Simulation summary

PBEsol+DMFT predicts that Mo2SSe3 (Pmn21) has an electronic heat capacity coefficient γ of 2.262 mJ/(mol K²).

In experiments on CdP2 (P43212), the heat capacity is 68.19 J/(mol K) (300 K). r²SCAN predicts that orthorhombic cadmium diphosphide (CdP2) (Pna21) has a lowest optical phonon at the zone centre (negative if imaginary) of 57.55 cm⁻¹, a mean linear thermal expansion coefficient at 300 K of 6.404 10⁻⁶/K, a mean Grüneisen parameter at 300 K of 0.774, a heat capacity at constant pressure at 300 K of 65.85 J/(mol K) and an entropy at 298.15 K of 88.14 J/(mol K).

r²SCAN predicts that hexagonal Hf2PN (P63/mmc) has an energy above hull of 109 meV/atom, a cohesive energy of 6.79 eV/atom, a states at Fermi level of 0.12 per eV per atom, an unenhanced Sommerfeld coefficient of 1.12 mJ/(mol K²), a density of 11.47 g/cm³ and a formation energy with spin-orbit coupling of -1.565 eV/atom.

r²SCAN gives tetragonal Ti4TaC5 (I4/m) an energy above hull of 0.0 meV/atom, a cohesive energy of 7.45 eV/atom, a states at Fermi level of 0.20 per eV per atom, an unenhanced Sommerfeld coefficient of 4.7 mJ/(mol K²), a density of 6.94 g/cm³ and a formation energy with spin-orbit coupling of -0.973 eV/atom.

PET-OMAD-S (machine-learned potential) predicts that orthorhombic lithium bismuthide (Li3Bi) (Immm) has a mean linear thermal expansion coefficient at 300 K of 38.63 10⁻⁶/K, a mean Grüneisen parameter at 300 K of 1.591, a heat capacity at constant pressure at 300 K of 94.40 J/(mol K) and an entropy at 298.15 K of 123.56 J/(mol K).

PBEsol+DMFT gives the orthorhombic MnCo2 (010) surface (Cmcm) (6.3-Å-thick slab) an electronic heat capacity coefficient γ of 31.95 mJ/(mol K²).

r²SCAN gives monoclinic V2Pd8Al (C2/m) an energy above hull of 49 meV/atom, a cohesive energy of 4.54 eV/atom, a states at Fermi level of 0.74 per eV per atom, an unenhanced Sommerfeld coefficient of 19.2 mJ/(mol K²) and a density of 10.14 g/cm³.

r2SCAN+rVV10 predicts that Sr2Au2Sb (Immm) has an energy above hull of 101 meV/atom, a cohesive energy of 3.72 eV/atom, a states at Fermi level of 0.40 per eV per atom, an unenhanced Sommerfeld coefficient of 4.70 mJ/(mol K²), a density of 8.49 g/cm³ and a formation energy with spin-orbit coupling of -0.852 eV/atom.

r2SCAN+rVV10 predicts that LaO(NO3) (Pcca) has a vibrational entropy (50 K) of 12.0 J/(mol K), a vibrational entropy (100 K) of 39.0 J/(mol K), a vibrational entropy (200 K) of 87.6 J/(mol K), a vibrational entropy (298 K) of 124.8 J/(mol K), a vibrational entropy (600 K) of 205.8 J/(mol K) and a vibrational entropy (1000 K) of 274.8 J/(mol K).

r²SCAN gives orthorhombic U3Ni5Al19 (Cmcm) an energy above hull of 0.0 meV/atom, a cohesive energy of 4.43 eV/atom, a states at Fermi level of 0.34 per eV per atom, an unenhanced Sommerfeld coefficient of 21.9 mJ/(mol K²), a density of 5.80 g/cm³ and a formation energy with spin-orbit coupling of -0.436 eV/atom.

r²SCAN gives monoclinic YHf2Zr3N6 (C2/m) an energy above hull of 51 meV/atom, a cohesive energy of 7.14 eV/atom, a states at Fermi level of 0.30 per eV per atom, an unenhanced Sommerfeld coefficient of 8.4 mJ/(mol K²), a density of 9.08 g/cm³ and a formation energy with spin-orbit coupling of -1.918 eV/atom.

r2SCAN+rVV10, quasi-harmonic to first order, at constant pressure, with the electrons' part, if any gives tetragonal AgCuZnGeTe4 (I-4) a heat capacity at constant pressure at 300 K by r2SCAN of 194.4 J/(mol K).